According to r2SCAN+rVV10, SrBi2S4 (R-3m, no. 166) has an effective mass of electrons in the (001) plane of 0.22 m_e.

According to r²SCAN, the (100) surface of YZn12 (I4/mmm) (ending in half a plane of Zn over Zn and 4 Zn and, on the other side, ending in half a plane of Zn over YZn4) has an average surface energy of 1.17 J m-2 and a tensile surface stress averaged over both faces and all in-plane directions of 1.3 N/m.

According to HSEsol, VRh8(1 1 0) surface (I4/mmm, no. 139) (11.3 Å thick film) has a calculated energy gap of 0.00 eV.

At the r2SCAN with HSE06 band edges level, the Ti_Ta defect in Ta2O5 (Cm, no. 8) (2a site at (0.48, 0, 0.45)) shows a (2-/-) charge transition level above the VBM of 4.18 eV and a (2-/-) charge transition level below the CBM of 0.46 eV.

At the r2SCAN with HSE06 band edges level, the C_O defect in V2Te2O9 (P21/c, no. 14) (4e (0.19, 0.64, 0.95)) (remark: further charges may be stable) shows a (3+/4+) charge transition level above the VBM of 2.31 eV, a (3+/4+) charge transition level below the CBM of 0.93 eV, a (+/3+) charge transition level above the VBM of 2.34 eV, a (+/3+) charge transition level below the CBM of 0.89 eV, a (2-/+) charge transition level above the VBM of 2.52 eV and a (2-/+) charge transition level below the CBM of 0.71 eV.

At the GGA-PBEsol level, Ti5Mo4Ir (P4/mmm, no. 123) shows an electronic density of states near the Fermi level (within about 0.2 eV) of 1.237 states/eV per atom.

According to r2SCAN+DMFT at 600 K with no U on the anions, CuB2O4 (I-4, no. 82) (double counting: following, bands: r2scan, kelvin: 600) has a percentage of magnetic-ion-derived states at the poorer edge of the DMFT gap Eg, reported as 0 if Eg is zero or set by a wide band of 41 %.

According to r²SCAN, CaSc7O8 (Fm-3m, no. 225) has a crystallographic density Dx of 4.46 g/cm³, an E_coh of 6.42 eV/atom and a D(EF) of 0.378 per eV per atom.

According to r²SCAN, Ni3PdPt4Pb4 (I4mm, no. 107) (ε_biax = +3% in the (100) plane, all other strains zero) has an average nearest-neighbor distance of 2.724 Å, a minimum first-shell distance around Pb of 2.812 Å and a longest Pb–neighbour distance in the first coordination sphere of 3.092 Å.

According to r²SCAN, MgMn2NbO6 (P1) has an orientationally averaged effective hole mass (harmonic average) of 2.664 m_e, a VRH shear modulus G of 66.46 GPa, a Young's modulus (Voigt–Reuss–Hill average) of 174.7 GPa, a maximum spin magnetic moment on a single atom of 4.206 μB, a ν_VRH of 0.314 and an isotropic aggregate VP of 7.067 km s⁻¹.

At the r²SCAN level, AuSn2 (Pnnm, no. 58) shows a mean atomic volume of 25.3 Å³ per atom. Experiment gives AuSn2 (Pbca) a volume of 23.72 Å³/atom (diffraction).

According to r2SCAN+rVV10 with HSE06 band edges, Zn on Cd's site in CdZnSe2 (I-42d) (in the growth that favours it most) has an E_form (EF at midgap) of 0.07 eV.